Researchers measured SrH2 (Pnma, Z = 4, powder X-ray diffraction) and found that its volume of the unit cell is 181 Å³.
When Ni3Ge (L1_2, Pm-3m, 4 atoms per cell) is measured, the volume of the unit cell is 45.12 Å³.
Researchers measured RbCoCl3 (P63/mmc, Z = 2, 297 K, neutron powder diffraction) and found that its volume of the unit cell is 254.6 Å³.
When Ca5P3O12F (P63/m, 42 atoms per cell, diffraction) is measured, the volume of the unit cell is 523.1 Å³.
When NaBeB3O6 (Pna21, 44 atoms per cell, 293 K, diffraction) is measured, the volume of the unit cell is 477.6 Å³.
Researchers measured Na5CrP2O8F2 (P3, Z = 3, diffraction) and found that its volume of the unit cell is 646 Å³.
Researchers measured KH2AsO4 (KDP type, I-42d, 32 atoms per cell, 298 K) and found that its volume of the unit cell is 417 Å³.
Researchers measured Pb2ClOF (Cmme, 20 atoms per cell, diffraction) and found that its volume of the unit cell is 413.1 Å³.